{"formula": "tetragonal Pd2LaSr", "sg": "No. 123", "xc": "DFT (PBEsol)", "K_0 [GPa]": 56}
{"formula": "cubic RhLaBa2O6", "sg": "No. 225", "xc": "DFT (r2SCAN)", "fractional change in magnetic moment per fractional change in volume": 0.09, "bulk modulus (K) [GPa]": 133}
{"formula": "monoclinic Sr8As2N3", "sg": "No. 12", "xc": "r²SCAN+rVV10", "n(As 4s) per atom summed over filled states": 1.8, "centre of gravity of the occupied As 4s states with respect to the Fermi energy [eV]": -10.08, "n(As 4p) per atom summed over filled states": 4.9, "centre of gravity of the occupied As 4p states with respect to the Fermi energy [eV]": -1.98, "n(N 2p) per atom summed over filled states": 4.8, "centre of gravity of the occupied N 2p states with respect to the Fermi energy [eV]": -1.93}
{"formula": "defect chalcopyrite mercury gallium selenide", "xc": "BEEF-vdW", "theoretical energy gap [eV]": 0.88, "experiment": "band gap 1.95 eV"}
{"formula": "Ag3PS4", "sg": "Pmn21", "case": "Bi substituting for S (site 2 of 3), 1 in 16", "xc": "r²SCAN+rVV10", "theoretical largest eigenvalue gap in the neighborhood of the Fermi level [eV]": 0.504, "theoretical gap between the highest occupied and lowest unoccupied levels [eV]": 0.000, "experiment": "undoped Ag3PS4 (Pmn21): optical gap 2.43 eV (at room temperature, by diffuse reflectance)"}
{"formula": "CaYbPBr", "sg": "R3m", "xc": "r²SCAN+rVV10", "n(Yb 5d) per atom summed over filled states": 1.5, "n(Yb 4f) per atom summed over filled states": 13.8, "centre of gravity of the occupied Yb 4f states with respect to the Fermi energy [eV]": -0.12, "n(P 3p) per atom summed over filled states": 4.4, "centre of gravity of the occupied P 3p states with respect to the Fermi energy [eV]": -2.68, "n(Br 4p) per atom summed over filled states": 5.5}
{"formula": "ErRhSn", "sg": "P-62m", "xc": "DFT (r2SCAN)", "K_0 [GPa]": 121}
{"formula": "orthorhombic KRb2CsF4", "sg": "No. 44", "xc": "PBE0", "lowest ω_opt(Γ) (< 0 if imaginary) [1/cm]": -48.54}
{"formula": "monoclinic barium diselenite", "sg": "No. 14", "xc": "DFT (r2SCAN)", "theoretical energy gap [eV]": 3.94}
{"formula": "C3H9AsN6O4", "sg": "P-1", "xc": "r²SCAN+rVV10", "ΔE(VB1–VB2) [eV]": 0.01}
{"formula": "triclinic vanadyl difluoride", "sg": "No. 1", "xc": "r²SCAN+U", "modulus of rigidity [GPa]": 45.4, "Young's modulus [GPa]": 90.6, "Poisson's ratio σ": 0.00, "mass density [g/cm³]": 3.50, "bulk modulus (K) [GPa]": 23.4, "A_U": 2.7, "experiment": "VOF2 (phase not stated): density 3.396 g/cm³ (293 K, pycnometry)"}
{"formula": "tetragonal Al4Cu3PdLa2", "sg": "No. 115", "xc": "DFT (r2SCAN)", "remark": "metallic, and in good metals electrons carry most of the heat", "bulk modulus divided by modulus of rigidity": 2.88, "longitudinal wave velocity [km s⁻¹]": 4.70, "transverse sound velocity [km s⁻¹]": 2.29, "v_m [km s⁻¹]": 2.57, "Debye temp. [K]": 287, "κ_L,min [W/m-K]": 0.73}
{"formula": "GdV0.125Al0.875O3", "sg": "Pnma", "case": "random alloy", "xc": "r²SCAN+U", "site-averaged size of the atomic-sphere spin moment on gadolinium [μ_B]": 6.86, "site-averaged size of the atomic-sphere spin moment on vanadium [μ_B]": 1.46}
{"formula": "rhombohedral HfSc2N2", "sg": "No. 166", "xc": "AM05", "DOS near E_F (about ±0.4 eV) [states/eV per atom]": 0.564}
{"formula": "tetragonal HgLiFrSe2(100) slab", "sg": "No. 119", "case": "film thickness 8.8 Å", "xc": "hybrid DFT (HSE06)", "VBM depth below vacuum [eV]": 5.45}
{"formula": "monoclinic ZrVS3Se", "sg": "No. 8", "xc": "r²SCAN+D3(BJ)", "magnetic moment per atom [μ_B/atom]": 0.17}